With r2SCAN, we obtain for the LaRh3Si2 (110) surface [No. 74] an E_surf of 1.9 J/m2.

Calculations on SrMg2Sb2 [No. 164] with PBEsol (remark: without LO-TO splitting) yield a highest phonon wavenumber at q = 0 (without LO–TO splitting) of 238 cm⁻¹.

With r2SCAN, we obtain for UO3 [No. 12] an enthalpy of formation of -3.2 eV per atom. In the lab, UO3 (Pm-3m) shows a formation enthalpy of -1209 kJ/mol (298.15 K, evaluated calorimetric data).

With HSE06, we obtain for LaIrS6 [No. 148] a calculated band gap Eg of 1.9 eV.

With r2SCAN, we obtain for Mn2FePt [Immm] a total magnetic moment per atom of 0.0 μ_B/atom.

With r²SCAN+rVV10, we obtain for Ca3Y2Te6 [No. 166] a ρ of 4.84 g/cm³, a signed distance to the hull of all other phases (positive above) of 35 meV per atom and a crystal binding energy relative to isolated atoms of 4.54 eV per atom.

With PBE, we obtain for KNaH4N2 [Pm] (remark: doubtful) a directional harmonic mean hole mass ⟨1/mh*⟩⁻¹ of 2.719 m_e.

Calculations on RuAsTe [No. 14] with r2SCAN yield a signed distance to the hull of all other phases (positive above) of -50 meV per atom.

Calculations on the Cd_Ag defect in AgHF2 [No. 166] (1 in every 8 substituted) with PBEsol yield a calculated largest gap near EF of 1.291 eV and a calculated occupied-unoccupied gap of 0.000 eV.

With r²SCAN+rVV10, we obtain for Cs2PtCl3F3 [R3m] an enthalpy of formation of -2.0 eV per atom.

With r²SCAN+rVV10, we obtain for Rb2NiC2 [No. 164] an enthalpy of formation of 0.1 eV per atom.

With r2SCAN, we obtain for HfTi8C [No. 160] a ρ of 5.72 g/cm³, a crystal binding energy relative to isolated atoms of 5.32 eV per atom and a DOS at EF of 0.72 per eV per atom.

Calculations on the half-Heusler TiFeSb (110) surface (10.4 Å thick) with PBEsol yield an E_surf of 1.7 J/m2.

Calculations on rock-salt HfN [Fm-3m] with PET-OMAD-S (machine-learned potential) yield an atomic volume of 11 Å³ per atom. Experiment gives it a volume of 11.53 Å³/atom (diffraction).

With r2SCAN, we obtain for SrGaSnH [No. 156] (under uniaxial strain of +1.5% in the [0001] direction) a strain energy of 0.753 meV per atom and a longitudinal stress in uniaxial tension (+) or compression (−) of 0.794 GPa.

With PET-OMAD-S (machine-learned potential), we obtain for TiTaNbC3 [No. 107] (remark: without LO-TO splitting) a highest phonon wavenumber at q = 0 (without LO–TO splitting) of 693 cm⁻¹.

With r2SCAN, we obtain for Ti2CdC MAX phase an electron-phonon resistivity at 300 K of 16 uOhm cm.

With PBE0@PBE, we obtain for the GeSiN2O (100) surface [No. 4] (19.2 Å thick) a calculated band gap Eg of 5.2 eV.

With PBE+D3(BJ), we obtain for a two-dimensional structure of ZrSnS4 [No. 12] (2-layer stack) an energy of cleavage of 0.4 J/m2.

Calculations on fluorite-type PtAl2 [Fm-3m] with PBEsol yield a bulk elastic modulus of 140 GPa.

With r2SCAN, we obtain for NaMnSb [No. 129] an electron DOS mass of 2.29 m_e, an electron effective mass in the lightest direction of 1.15 m_e, a m*e along the heaviest axis of 1.20 m_e, a splitting between the lowest and next conduction bands at the conduction band minimum of 0.00 eV, a valence-band DOS effective mass of 2.35 m_e and a mh* along the lightest direction of 0.44 m_e.

Calculations on Y6PdBr10 [No. 2] with r²SCAN+rVV10 with independent particles and HSE06's gap, where absorption reaches 1 per μm (remark: by direct transitions alone, 0.15 eV above the indirect gap) yield an E(α = 1 μm⁻¹) of 0.87 eV.

Calculations on KSb2 [No. 227] with r2SCAN yield an enthalpy of formation of -0.3 eV per atom.

Calculations on Nb4CoZn [No. 124] with PBEsol yield a total magnetic moment per atom of 0.0 μ_B/atom.